{"compound": "Rb2AgAsCl6", "space_group": "Fm-3m", "method": "r2SCAN+rVV10, averaged at 300 K", "average hole effective mass [mₑ]": 0.39}
{"compound": "rock-salt strontium sulphide", "system": "-0.5% uniaxial strain along [001]", "method": "LAK", "mean atomic volume [Å³ per atom]": 27.9, "experiment": "unstrained SrS (Fm-3m): volume = 27.27 Å³/atom (diffraction)"}
{"compound": "AgAlSe2", "space_group": "P-4m2", "method": "r2SCAN meta-GGA", "net magnetization [μ_B/atom]": 0.00}
{"compound": "NiAs-type nickel monotelluride", "method": "r2SCAN meta-GGA", "mass density [g/cm^3]": 8.36, "signed distance to the hull of all other phases (positive above) [meV per atom]": 46, "cohesive energy [eV atom⁻¹]": 3.61, "density of states at the Fermi level [per eV per atom]": 0.62, "experiment": "density = 8.5 g/cm³ (NiAs type, X-ray density, X-ray powder diffraction), cohesive energy = 3.42 eV per atom (heats of formation)"}